Task: estimate the PBEsol+DMFT result for ordered MnAl$_{0.5}$In$_{1.5}$ (Fmmm).
Answer: computed energy band gap 0.0 eV

Q: What does r2SCAN+rVV10 give for a (001)-oriented surface of ZnSbN (Cm) (terminated by N over N and Sb)?
A: The E$_{vac}$ − E$_F$ is 4.6 eV.

Task: estimate the r2SCAN+rVV10 result for AgInGeSe$_4$ (I$\bar{4}$).
Answer: band-gap shift per unit pressure 37.7 meV/GPa, computed slope of E$_g$ versus the natural logarithm of volume -1.41 eV, computed volume deformation potential of the minimum direct band gap -1.41 eV and K 37.3 GPa

Task: estimate the r2SCAN+rVV10 result for C$_4$N$_4$Te (P2$_1$2$_1$2$_1$).
Answer: electron occupation of the 5p subshell per tellurium atom 2.9 and mean energy of the filled tellurium 5p states measured from the valence band edge -2.49 eV

Q: What does r2SCAN+U+rVV10 give for RbNiBr3 (P63/mmc)?
A: The electron occupation of the 4p subshell per rubidium atom is 6.0, the mean energy of the filled rubidium 4p states measured from the valence band edge is -9.51 eV, the electron occupation of the 3d subshell per nickel atom is 8.3, the mean energy of the filled nickel 3d states measured from the valence band edge is -3.31 eV, the electron occupation of the 4p subshell per bromine atom is 5.6 and the mean energy of the filled bromine 4p states measured from the valence band edge is -1.62 eV.

Q: What does r2SCAN+rVV10 give for Y$_2$AgTe (Cmcm)?
A: The d$_{NN}$(Ag–Ag) is 2.92 Å, the nearest-neighbour bond length d(Y–Ag) is 3.06 Å and the nearest-neighbour bond length d(Y–Te) is 3.06 Å.

Task: estimate the r2SCAN+rVV10 result for amorphous lanthanum tantalum oxide (Ta/(La+Ta) = 0.3) (remark: a learned potential made the glass).
Answer: Cahill-Pohl minimum thermal conductivity at 300 K 0.72 W m⁻¹ K⁻¹, κ$_{min}$ (Cahill-Pohl, high-T limit) 0.78 W m⁻¹ K⁻¹, longitudinal sound velocity v$_l$ 4.30 km/s and shear-wave velocity V$_S$ 2.16 km/s

Task: estimate the HSE06 result for CdZnTe2 (I-42d).
Answer: computed energy band gap 1.9 eV

Task: estimate the r2SCAN result for Ni$_6$IrZn (P4/mmm).
Answer: Ni 3d partial density of states at the Fermi level per eV per Ni atom 0.79, Ir 5d partial density of states at the Fermi level per eV per Ir atom 0.81 and Zn 3d partial density of states at the Fermi level per eV per Zn atom 0.007

Q: What does r2SCAN shifted to the HSE06 gap give for Na$_2$MnUN$_4$ (P2/m)?
A: The static refractive index n(0) is 2.92, the high-frequency dielectric constant is 8.55, the real refractive index (589 nm) is 3.60, the long-wavelength birefringence is 0.785, the birefringence at 589 nm is 1.683 and the optical absorption edge at 1 μm⁻¹ (direct transitions only) is 1.72 eV.

Task: estimate the HSE06 with spin–orbit coupling result for electrons in BaSF (C2/m).
Answer: Seebeck coefficient α for a doping density of 1e+18/cm³ at 900 K -788 μV/K, Seebeck coefficient α for a doping density of 1e+19/cm³ at 900 K -589 μV/K, Seebeck coefficient α for a doping density of 1e+20/cm³ at 900 K -391 μV/K and Seebeck coefficient α for a doping density of 1e+21/cm³ at 900 K -196 μV/K

Q: What does HSE06+BSE give for ordered Sc$_{0.5}$Ga$_{0.5}$N (R3m) (on the lattice of ScAlN2) (remark: doubtful: the k-mesh, or the interpolation on it, may be too coarse)?
A: The lowest direct exciton binding energy is 0.257 eV and the E$_X$ (lowest bright state) is 3.340 eV.

Task: estimate the HSE06 with spin–orbit coupling result for positive charge carriers (holes) in wurtzite ZnSe.
Answer: Seebeck coefficient α for a doping density of 1e+18/cm³ at 300 K 469 μV/K, Seebeck coefficient α for a doping density of 1e+19/cm³ at 300 K 282 μV/K, Seebeck coefficient α for a doping density of 1e+20/cm³ at 300 K 131 μV/K and Seebeck coefficient α for a doping density of 1e+21/cm³ at 300 K 37 μV/K

Task: estimate the r2SCAN result for Sc$_2$HfTaO (P4/mmm).
Answer: average DOS within approximately ±0.2 eV of the Fermi level 0.877 states/eV per atom

Q: What does MS-B86bl give for Pb$_\text{In}$ (site 2 of 2) in In$_4$GaAlN$_6$ (R3) (1 in 8)?
A: The total spin moment m$_s$ of the cell is 0.906 Bohr magnetons and the maximum spin magnetic moment on a single atom is 0.173 Bohr magnetons.

Q: What does r2SCAN give for ZnGa$_2$S$_4$ (P$\bar{4}$2m)?
A: The powder SHG coefficient is 11.2 pm/V, the maximum second-order NLO coefficient d for co-polarized fundamental and SH waves is 15.3 pm/V and the Miller coefficient is 0.119 pm/V.

Q: What does r2SCAN+rVV10 give for MnAsTe$_4$ (P2/m)?
A: The nearest-neighbour bond length d(Mn–Te) is 2.69 Å and the nearest-neighbour bond length d(As–Te) is 2.84 Å.

Task: estimate the r2SCAN shifted to the HSE06 gap result for Ag$_5$(PO$_4$)F$_2$ (Amm2).
Answer: computed absorption onset energy minus bandgap 1.25 eV, optical absorption edge at 10 μm⁻¹ (direct transitions only) 3.65 eV, direct absorption coefficient at 589 nm 0.045 per μm and limiting efficiency of a 0.5-micrometre-thick solar cell based on the direct absorption spectrum 5.5 %

Q: What does r2SCAN give for RaFeN$_3$ (Cmcm)?
A: The mean-field ordering temperature is 2290 K, the θ$_{CW}$ is -572 K, the magnon bandwidth W is 670 meV, the maximum magnon velocity is 190 km/s and the magnon velocity (minimum) is 11 km/s.

Task: estimate the rMS-RPBEl result for ZnIn$_2$SiO$_6$ (R3).
Answer: orientationally averaged effective hole mass (harmonic average) 2.386 m₀

Q: What does r2SCAN give for CaAg$_3$Zn$_8$ (P3m1)?
A: The interband imaginary permittivity ε″ at 0.5 eV is 104, the interband imaginary permittivity ε″ at 0.75 eV is 90, the interband imaginary permittivity ε″ at 1 eV is 82, the interband imaginary permittivity ε″ at 1.25 eV is 46, the interband imaginary permittivity ε″ at 1.5 eV is 32 and the interband imaginary permittivity ε″ at 2 eV is 24.

Q: What does r2SCAN+rVV10 give for CsLaTe$_2$ (Pmmn)?
A: The K$_0$ is 27 GPa.

Task: estimate the r2SCAN+U result for Ce4ThO9 (I-4) (remark: One compound that might be among its lowest competing phases, Ce16O27 (from the Materials Project, space group P1, with 86 atoms in its primitive cell), went uncalculated, so the energy above the hull may be too low).
Answer: energy above the convex hull 26 meV atom⁻¹

Q: What does r2SCAN+DMFT at 600 K with a fixed double counting, paramagnetic give for Fe$_2$Sn$_{13}$ (P$\bar{1}$)?
A: The PM-state E$_{gap}$ (DMFT) is 0.0 eV, the DMFT mass renormalization is 1.24, the linear specific-heat coefficient γ (DMFT, per f.u.) is 21.3 mJ/(mol K²), the maximum root-mean-square z component of the instantaneous local moment in DMFT is 1.78 Bohr magnetons and the largest long-time local moment (z component, paramagnetic DMFT) is 0.41 Bohr magnetons.

Q: What does r2SCAN+rVV10 give for C$_7$H$_{16}$NPSi (P2$_1$/m)?
A: The computed smallest direct band-gap energy E$_g$,dir is 3.07 eV.

Q: What does r2SCAN+U give for LiAgMoCl$_6$ (P$\bar{3}$1c)?
A: The in-plane (ab) hole effective mass is 3.2 m₀ and the m*$_h$,∥c is 1.3 m₀.

Q: What does r2SCAN+rVV10 with HSE06 band edges give for C2/m Gd3BiO3(100) on P-4m2 InGaAs2(100) [zincblende (110)] (remark: 4f levels left out)?
A: The barrier height for holes going from Gd$_3$BiO$_3$ to InGaAs$_2$ is 1.24 eV and the barrier height for electrons going from InGaAs$_2$ to Gd$_3$BiO$_3$ is 1.30 eV.

Task: estimate the a learned potential, on slabs that it relaxed and DFT didn't result for Cr$_8$O$_{21}$ (P$\bar{1}$).
Answer: average surface energy of the equilibrium crystal shape from slabs relaxed with a machine-learned potential rather than DFT 0.43 J/m2, area fraction of the dominant facet family in the Wulff shape (MLIP-relaxed slabs, no DFT relaxation) 31 %, equilibrium morphology flatness from MLFF-optimised slabs without DFT re-optimisation 1.44, equilibrium morphology elongation (slabs optimised with an ML potential, not with DFT) 1.11 and sphericity of the equilibrium crystal shape from slabs relaxed with a machine-learning potential rather than DFT 0.88

Q: What does HSE06 give for NaSb(PO$_4$)$_2$ (C2/m)?
A: The computed smallest direct band-gap energy E$_g$,dir is 4.77 eV.

Task: estimate the r2SCAN+rVV10 shifted to the HSE06 gap result for RbYHgTe3 (Cmcm).
Answer: computed absorption onset energy minus bandgap 0.21 eV, optical absorption edge at 10 μm⁻¹ (direct transitions only) 2.79 eV, direct absorption coefficient at 589 nm 4.2 per μm and limiting efficiency of a 0.5-micrometre-thick solar cell based on the direct absorption spectrum 24.2 %

Task: estimate the HSE06 result for scheelite LuNbO4 (I41/a).
Answer: computed energy band gap 5.3 eV

Q: What does r2SCAN+U give for Li$_2$MgVO$_4$ (P2/m)?
A: The n-type DOS effective mass is 6.6 m₀, the effective density of states for electrons at T = 300 K is 4.2e+20 cm^-3, the energy of the next same-spin conduction band above the lowest conduction band is 0.09 eV, the effective mass of a hole (m*$_h$) is 4.7 m₀, the density of states effective mass of holes is 16 m₀ and the 300 K effective density of valence-band states N$_V$ is 1.5e+21 cm^-3.